## ZrS (space group P4/nmm)
DFT (PBEsol) results
volume: 17 Å³/atom
experimental value: volume 19.88 Å³/atom (diffraction)